Measured properties

## KAlH4 (Pnma, at 295 K, by magic-angle-spinning NMR, on a powder, for K)
Lab-measured results
field gradient asymmetry: 0.74